Table 9. Atomic electron affinity of some elements
Element	EA (kJ/mol)
Au	223
Hg	unbound